compound, space group, system, functional, remark, total (electronic + ionic) dielectric constant, experiment
HfSiO4, P2, -, r2SCAN, -, 5.8, "HfSiO4 (I41/amd): static permittivity = 9.71 (powder, LCR meter at 1 MHz)"
KB2F7, Pc, -, r²SCAN+rVV10, -, 4.7, -
CdReCO6, P-1, -, r2SCAN, -, 5.2, -
AsTeI, R3m, -, HSE06+D3, -, 37.7, -
ScYK2O4, P2/c, -, r2SCAN, -, 15.4, -
In3Lu3SiF22, R-3, -, r2SCAN, -, 5.5, -
anatase-type ZrO2, I4_1/amd, -, r2SCAN, -, 15.2, ZrO2 (phase not stated): static permittivity = 25 (gate dielectric)
wurtzite ZnS, -, -, PBE, -, 9.2, "ZnS (zincblende, F-43m): static permittivity = 8.5"
rock-salt CaS, Fm-3m, -, r2SCAN, -, 10.8, static permittivity = 9.3
Au3N, Pm-3m, -, r2SCAN, -, 13.0, -
BaK3Se2I, P4/mmm, -, PBEsol, "doubtful: differences from other cells or methods may come from unequal k-meshes, smearings or other settings", 9.6, -
anti-CdCl2-type Cs2O, R-3m, +2.4% equibiaxial strain in (0001), PBEsol, -, 12.5, -
YGaAl2N4, P3m1, -, PBEsol, -, 11.4, -
β-GaN, -, at the lattice parameters of AlN, PBE, -, 9.4, "unstrained GaN (zincblende, F-43m): static permittivity = 9.4 (300 K)"
Ba3K3AsP2, P-62m, -, r2SCAN, -, 47.9, -
willemite-II Si3N4, I-43d, under 12 GPa pressure, PBEsol, -, 9.5, Si3N4 (amorphous) at ambient pressure: static permittivity = 7 (low-frequency)